Q: What does r²SCAN + spin-orbit coupling give for Rh₅Ni₆Mn (Immm)?
A: The spin magnetization μ₀M is 1.07 T.

Q: What does r²SCAN + spin-orbit coupling give for Pt₉CrNb₂ (P4/mmm)?
A: The spin magnetization μ₀M is 0.26 T.

Task: estimate the r²SCAN + spin-orbit coupling result for Ti6FeSb2 (P-62m).
Answer: spin magnetization μ₀M 0.06 T

Q: What does r²SCAN + spin-orbit coupling give for V5MoFe4 (P4/mmm)?
A: The spin magnetization μ₀M is 0.26 T.

Q: What does r²SCAN + spin-orbit coupling give for TiCr₃Mg₂S₈ (R3̄m)?
A: The spin magnetization μ₀M is 0.43 T.

Task: estimate the r²SCAN + spin-orbit coupling result for FeMgY₂ (P4/mmm).
Answer: spin magnetization μ₀M 0.23 T

Task: estimate the r²SCAN + spin-orbit coupling result for VNiRhPd (I-4m2).
Answer: spin magnetization μ₀M 0.05 T

Task: estimate the r²SCAN + spin-orbit coupling result for AlFe₄V₃ (Pmmm).
Answer: spin magnetization μ₀M 0.43 T

Q: What does r²SCAN + spin-orbit coupling give for Ni₄Co₂Sc (I4/mmm)?
A: The spin magnetization μ₀M is 0.73 T.

Q: What does r²SCAN + spin-orbit coupling give for Sr₆YFeB₆O₁₈ (R3̄)?
A: The spin magnetization μ₀M is 0.15 T.

Task: estimate the r²SCAN + spin-orbit coupling result for ordered EuI₀.₅Br₁.₅ (P6₃mc).
Answer: spin magnetization μ₀M 0.73 T

Q: What does r²SCAN + spin-orbit coupling give for FeMnB₂ (Pmn2₁)?
A: The spin magnetization μ₀M is 1.48 T.
In experiments on FeMnB2 (alloy, Pnma), the saturation moment per atom is 0.6816 μB (magnetometry).

Task: estimate the r²SCAN + spin-orbit coupling result for GaFe₈Nb₃ (R3m).
Answer: spin magnetization μ₀M 1.16 T

Q: What does r²SCAN + spin-orbit coupling give for LiEu₄C₃N₆I₃ (P6₃/mmc)?
A: The spin magnetization μ₀M is 0.97 T.